First-principles data

Formula & Space group & System & Functional & Remark & Result & lab value \\
\hline
1L-antimonene/1L-bismuth tellurobromide & - & - & HSE06 with r²SCAN's spin-orbit shift & unreliable, as it has next to no gap & calculated lower sheet's gap 1.41 eV; calculated upper sheet's gap 1.47 eV & - \\
Tl2BeF4 & Pnma & - & DFT-r2SCAN & - & mean on site force constant (Tl) 32 N/m; mean on site force constant (Be) 289 N/m; mean on site force constant (F) 106 N/m & - \\
zinc blende MgTe & - & Te 3d, reference: NiTe2, in space group 164 & DFT-r2SCAN & - & binding energy from the valence band top 571.49 eV; binding energy shift -1.13 eV; initial state part of the shift -2.57 eV; screening part of the shift 1.44 eV & - \\
Ru$_{15}$O$_{32}$ & #69 & double counting: fixed, bands: pbesol, kelvin: 600 & PBEsol+DMFT at 600 K with a fixed double counting & - & magnetic ions' share of the states at the poorer edge of the gap by DMFT, taken as 0 if there is no gap or a wide band sets it 0.00 % & - \\
Mg$_{2}$CrWO$_{6}$ & #14 & - & DFT-HSE06 & - & calculated least direct gap 1.34 eV & - \\
LaZnPO & P4/nmm & O vacancy, in the growth that favours it most & r²SCAN with HSE06 band edges & further charges may be stable & formation energy with Fermi level at valence band top (charge +2) -0.87 eV; formation energy with Fermi level at valence band top (charge +1) 0.03 eV & - \\
Li$_{4}$GeS$_{4}$ & #62 & anion: S, start: crystal & DFT-r2SCAN & - & energy of hydrolysis to H2S -0.01 eV per H₂O & - \\
ZnHfS$_{2}$O & #9 & - & DFT-PBEsol & - & bulk modulus 115 GPa & - \\
HfZrTiN$_{3}$ & #5 & - & DFT-PBEsol & - & volume 10.9 Å³ per atom & - \\
NaPa$_{2}$UO$_{8}$ & #22 & - & DFT-r2SCAN & - & volume 12.8 Å³ per atom & - \\
Nb$_{3}$Mo$_{2}$Au & #123 & - & DFT-r2SCAN & - & states at Fermi level with spin-orbit coupling 0.95 per eV per atom & - \\
HfZrRh$_{2}$As$_{2}$ & #115 & - & PBEsol+U & - & volume 18.2 Å³ per atom & - \\
Zr$_{3}$CS$_{3}$ & #11 & - & DFT-r2SCAN & - & absorption of a small sphere in water (400 to 700 nm) 16 μm²/μm³; absorption of a small sphere in water (700 to 1350 nm) 7.8 μm²/μm³ & - \\
Ru$_{2}$AlSb & #225 & Mössbauer signal from 121Sb nuclei & DFT-r2SCAN & - & isomer shift against InSb (Sb) 2.92 mm/s; quadrupole coupling (Sb) 0.00 mm/s & - \\
ordered CdSe$_{0.5}$S$_{0.5}$ & #115 & Cd monovacancy ($\mathrm{V_{Cd}}$) & DFT-HSE06 & further charges may be stable & transition level above valence band (+2/0) 0.51 eV; transition level below conduction band (+2/0) 1.25 eV; transition level above valence band (0/-2) 0.96 eV; transition level below conduction band (0/-2) 0.80 eV & - \\
Fe2Ge3O8 & C2/m & at 300 K & r²SCAN+U & - & lattice thermal conductivity (a) 12 W/(m K); lattice thermal conductivity (b) 13 W/(m K); lattice thermal conductivity (c) 18 W/(m K) & - \\
MgNiCu$_{2}$ & #123 & - & DFT-r2SCAN & - & states at the Fermi level per eV per atom of its element (Ni 3d) 0.27; states at the Fermi level per eV per atom of its element (Cu 3d) 0.053 & - \\
CdZn3Se4 & P-43m & Cd on Zn's site, in the growth that favours it most & r²SCAN with HSE06 band edges & - & formation energy with Fermi level at valence band top (charge 0) 0.04 eV & - \\
Sb$_{3}$O$_{4}$Br & #123 & - & mTASK & - & mean electron effective mass 0.30 electron masses & - \\
Ca$_{2}$PtP & #38 & - & DFT-r2SCAN & - & mean Bader charge (Ca) 1.38 e; mean Bader charge (Pt) -1.55 e; mean Bader charge (P) -1.21 e & - \\
ordered Sn$_{0.5}$Ge$_{2.5}$Pb & #25 & - & DFT-r2SCAN & - & volume 28.7 Å³ per atom & - \\
RuCoNi$_{2}$Si$_{8}$ & #166 & under 6 GPa pressure & DFT-PBEsol & - & volume 12.8 Å³ per atom & - \\
TiNi$_{2}$Ir & #123 & - & DFT-r2SCAN & - & interband ε2 (0.5 eV) 25; interband ε2 (0.75 eV) 29; interband ε2 (1 eV) 34; interband ε2 (1.25 eV) 37; interband ε2 (1.5 eV) 37; interband ε2 (2 eV) 58 & - \\
ZnTe & - & complex formed by Cl incorporated on the Te sublattice and P incorporated on the Te sublattice ($\mathrm{Cl_{Te}}$–$\mathrm{P_{Te}}$) & DFT-r2SCAN & - & lowest energy found relative to the nearest pair (charge 0, 6.11 Å apart) 0.14 eV & - \\
La3GaI3 & I4132 & - & r²SCAN+rVV10 & - & formation energy -1.35 eV per atom & - \\
HgCd$_{3}$S$_{2}$Se$_{2}$ & #25 & - & PBE0 & - & calculated band gap 1.81 eV & - \\
As$_{2}$Se$_{3}$ & #2 & free carriers (electrons) & r²SCAN+SOC & - & Seebeck coefficient at 600 K (doping 1e+18 per cm³) -608 μV/K; Seebeck coefficient at 600 K (doping 1e+19 per cm³) -410 μV/K; Seebeck coefficient at 600 K (doping 1e+20 per cm³) -218 μV/K; Seebeck coefficient at 600 K (doping 1e+21 per cm³) -59 μV/K & - \\
Fr$_{3}$TiCl$_{6}$ & #15 & - & r²SCAN+U+rVV10 & - & magnetisation 0.031 T & - \\
LaZn4 & Cmcm & - & DFT-r2SCAN & - & formation energy -0.38 eV per atom & formation enthalpy -162 kJ/mol (powder, 298 K, solution calorimetry in liquid tin) \\
Cs$_{3}$NdHo$_{2}$Se$_{6}$ & #12 & - & r²SCAN+rVV10 & 4f levels left out & energy above hull 6 meV/atom; density 5.76 g/cm³ & - \\
ZrWAl & R-3m & - & DFT-r2SCAN & - & mean Bader basin volume (Zr) 15.6 Å³; mean Bader basin volume (W) 24.3 Å³; mean Bader basin volume (Al) 14.8 Å³ & - \\
Rh$_{2}$Zn$_{2}$B & #127 & - & DFT-r2SCAN & - & absorption of a small sphere in water (400 to 700 nm) 20 μm²/μm³; absorption of a small sphere in water (700 to 1350 nm) 3.1 μm²/μm³ & - \\